We ran r2SCAN meta-GGA on TbAl (space group Pbcm) and found that its formation energy from the elements is -0.5 eV/atom. When Fe6NiIr (space group Cmmm) is calculated with r2SCAN meta-GGA, the magnitude of the spin contribution to the nickel magnetic moment in the presence of SOC is 1.12 μB, the magnitude of the spin contribution to the iridium magnetic moment in the presence of SOC is 0.83 μB and the total spin moment (SOC included) is 19.10 μB per formula unit. When ZrGa2ZnN4 (space group I-4) is calculated with r2SCAN meta-GGA, the lowest optical phonon frequency at Γ (imaginary shown as negative) is 169.7 cm^-1. We ran r2SCAN+D3(BJ) on 4H-tin(IV) sulfide and found that its Tr(κ_L)/3 at 300 K is 10.91 W m-1 K-1, its basal-plane (⊥ c) lattice thermal conductivity at T = 300 K is 15.36 W m-1 K-1, its lattice thermal conductivity in the c direction at 300 K is 2.017 W m-1 K-1 and its average lattice thermal conductivity of the isotopically pure crystal at 300 K is 11.16 W m-1 K-1. As measured, SnS2 (P-3m1) has a thermal conductivity of 3.45 W/(m K) (nanostructure, 16 nm, in the basal plane, 295 K, microfabricated thermoelectric measurement platform). We ran HSE06 hybrid DFT on NiHf2Si2 (space group C2/m) (-1.2% biaxial strain parallel to (001)) and found that its theoretical band gap is 0.0 eV. We ran r2SCAN+rVV10 on SnHgK2I6 (space group R3) and found that its 5p orbital population per Sn atom (occupied states) is 1.7, its 5p orbital population per I atom (occupied states) is 5.5 and its normalized first moment of the occupied I 5p projected density of states about the VBM is -1.75 eV. We ran revPBE+D3 on iron(II) aluminate spinel (remark: D3 may have made this false) and found that its formation energy from the elements is -2.4 eV/atom. When it is measured, the formation enthalpy is -1995 kJ/mol (298 K, Barin's thermochemical tables). We ran r2SCAN + SOC on Ag4TeO5 (space group I4/m) (remark: The undoped crystal's own electrons and holes change the coefficient by 10 μV/K or more up to 10¹⁹ per cm³ at 300 K, up to 10²¹ at 600 K and up to 10²¹ at 900 K, and the second set's often at heavier doping and lower temperature too. Those values, of which some even have their sign reversed, hang on the gap, and on giving electrons and holes the same relaxation time. r2SCAN usually makes a gap too narrow. HSE06 gives these bands a gap of 0.86 eV) and found that its 300 K conductivity-to-relaxation-time ratio (undoped) is 0.25 ×10¹⁸ per Ω m s, its 600 K conductivity-to-relaxation-time ratio (undoped) is 2.1 ×10¹⁸ per Ω m s and its 900 K conductivity-to-relaxation-time ratio (undoped) is 5.2 ×10¹⁸ per Ω m s.